When BaSb2O4 (space group R-3m) is calculated with optB88-vdW, the electron effective mass is 2.61 m₀.

We ran DFT (PBEsol) on tetragonal Cs4KCuO2Se (space group P4/mmm) and found that its electron effective mass is 0.46 m₀.

When monoclinic YWN3 (space group C2/c) is calculated with DFT (r2SCAN), the electron effective mass is 1.80 m₀.

We ran DFT (PBEsol) on trigonal LaScCu2O4 (space group P-3m1) and found that its electron effective mass is 0.99 m₀.

We ran DFT (PBEsol) on monoclinic Ti3N4 (space group C2/m) (remark: doubtful: the gap is so narrow that the bands may be inverted) and found that its electron effective mass is 0.49 m₀.

We ran r2SCAN+rVV10 on triclinic C20H15N3O (space group P-1) and found that its electron effective mass is 3.90 m₀.

When beta-berlinite (AlPO4) ((0001) biaxial strain, ε = +2%) is calculated with DFT (r2SCAN), the electron effective mass is 0.54 m₀.

We ran DFT (PBEsol) on monoclinic Y3Sc2InN6 (space group C2/m) (remark: doubtful) and found that its electron effective mass is 0.30 m₀.

We ran r2SCAN+rVV10 on orthorhombic C8H2N10O9 (space group Fdd2) and found that its electron effective mass is 5.80 m₀.

When triclinic C10H4Cl5NO2S (space group P-1) (uniaxial ε_[001] = -3%, ε⊥ = 0) is calculated with HSE06+D3(BJ), the electron effective mass is 3.72 m₀.

We ran r2SCAN+rVV10 on triclinic MgGa2TeSe3 (space group P1) and found that its electron effective mass is 0.23 m₀.

When tetragonal MgMn2S4 (space group I4_1/amd) is calculated with DFT (r2SCAN), the electron effective mass is 0.61 m₀.

When monoclinic CeY2In3Te6 (space group C2/m) is calculated with r2SCAN+rVV10, the electron effective mass is 6.90 m₀.

When Ba3SrZn2P2Sb2 (space group Pm) is calculated with DFT (PBEsol) (remark: doubtful: two programs disagree under PBEsol), the electron effective mass is 0.50 m₀.

When monoclinic LaNI (space group C2/m) is calculated with r2SCAN+rVV10, the electron effective mass is 1.60 m₀.

When tetragonal Rb2LiAuH6 (space group I4/mmm) is calculated with DFT-LDA, the electron effective mass is 0.64 m₀.

We ran DFT (r2SCAN) on rhombohedral Na2TiPoO6 (space group R3) and found that its electron effective mass is 0.76 m₀.

When trigonal GeAs4STe6 (space group P-3m1) is calculated with rev-vdW-DF2, the electron effective mass is 0.09 m₀.

When orthorhombic Na2PdS2 (space group Immm) is calculated with DFT (r2SCAN), the electron effective mass is 0.45 m₀.

As measured, unstrained WO3 (P21/c) has an electron mass of 0.9 m_e (298 K, approximate value). We ran DFT (PBEsol) on orthorhombic WO3 (space group Pbcn) ((001) biaxial strain, ε = -3%) (remark: doubtful) and found that its electron effective mass is 0.36 m₀.

In experiments on SrTiO3 (Pm-3m), the electron mass is 1.5 mₑ (a cyclotron mass, at a low temperature, by quantum oscillations, on electron-doped single crystals). We ran DFT (PBEsol) on tetragonal SrTiO3 (space group P4mm) and found that its electron effective mass is 0.55 m₀.

When tetragonal CsNpO4 (space group P4/mmm) is calculated with DFT (r2SCAN), the electron effective mass is 13.00 m₀.

We ran r2SCAN+rVV10 on orthorhombic NaSr2BiS4 (space group Imma) and found that its electron effective mass is 0.40 m₀.

We ran DFT (r2SCAN) on BaZrPb2O6 (space group P4mm) and found that its electron effective mass is 0.23 m₀.

When triclinic Zn12Si5GeO24 (space group P1) is calculated with DFT (r2SCAN), the electron effective mass is 0.37 m₀.

We ran r2SCAN+rVV10 on monoclinic Fr2Li2P2S6 (space group C2/m) and found that its electron effective mass is 0.80 m₀.

We ran r2SCAN+U+rVV10 on monoclinic MoBr2Cl2 (space group C2/m) and found that its electron effective mass is 3.30 m₀.

When Ag(O2)F (space group C2221) is calculated with DFT (r2SCAN), the electron effective mass is 7.30 m₀.

We ran DFT (r2SCAN) on Rb2V2Br5Cl (space group Amm2) (remark: not the ground state; doubtful) and found that its electron effective mass is 2.04 m₀.

We ran r2SCAN+rVV10 on monoclinic Tl2BiSbTe4 (space group P2/m) and found that its electron effective mass is 0.14 m₀.

When monoclinic Ag3(PO4)2 (space group P2_1/c) is calculated with DFT (r2SCAN), the electron effective mass is 2.30 m₀.

We ran r2SCAN+rVV10 on KCuInCl6 (space group C2) and found that its electron effective mass is 9.50 m₀.